Computed values

1. MgMnScO4 in C2/c: r²SCAN+U density 3.92 g/cm³, energy above competing phases 39 meV/atom
2. Ag₃Ga₅ in #25: DFT-r2SCAN density 8.06 g/cm³
3. Mg₅HfO₄(BO₃)₂ in #10: DFT-r2SCAN density 4.44 g/cm³, energy above competing phases 53 meV/atom, cohesive energy 6.10 eV/atom
4. C15 HfNi₂ in #227: DFT-r2SCAN density 12.19 g/cm³, mean distance to the nearest neighbour 2.564 Å, lattice constant a 6.858 Å, mean distance from the Hf site to its 16 nearest neighbours 2.875 Å; vs experimental value: a = 6.906 Å (diffraction)